First-principles data

MS-B86bl predicts that YScSi2 in Amm2 has a formation energy per atom of -0.80 eV atom⁻¹.
When GaZr2 (I4/mcm) is measured, the formation enthalpy is -160 kJ/mol (by direct synthesis calorimetry). MACE-MPA-0 (machine-learned potential) gives tetragonal GaZr2 in I4/mcm a formation energy per atom of -0.47 eV atom⁻¹.
DFT (r2SCAN) gives orthorhombic Pt3Ni2Ta4 in Cmmm a formation energy per atom of -0.55 eV atom⁻¹.
rev-vdW-DF2 gives cubic La4PoTe3 in Pm-3m a formation energy per atom of -1.49 eV atom⁻¹.
HSEsol predicts that HgGaSbTe in I212121 has a formation energy per atom of -0.23 eV atom⁻¹.
SevenNet-l3i5+D3(BJ) (machine-learned potential) gives monoclinic SiGeS2Se2 in P21 a formation energy per atom of -0.44 eV atom⁻¹.
DFT (r2SCAN) gives tetragonal VCd28Li3Se32 in P-42m a formation energy per atom of -0.78 eV atom⁻¹.
DFT (r2SCAN) predicts that Y2ScAg in P4/mmm has a formation energy per atom of -0.11 eV atom⁻¹.
r²SCAN+U gives monoclinic V2Ac3LiO9 in C2 a formation energy per atom of -3.23 eV atom⁻¹.
DFT (r2SCAN) predicts that tetragonal Fe2Ba2OSe2F2 in I4/mmm has a formation energy per atom of -2.31 eV atom⁻¹.
Measurements on K2SiO3 (phase not stated) find a formation enthalpy of -1545.1 kJ/mol (298 K). DFT (r2SCAN) gives K2SiO3 in P21/c a formation energy per atom of -2.54 eV atom⁻¹.
DFT (PBEsol) predicts that tetragonal RuSc4Mg3 in P4/mmm has a formation energy per atom of -0.20 eV atom⁻¹.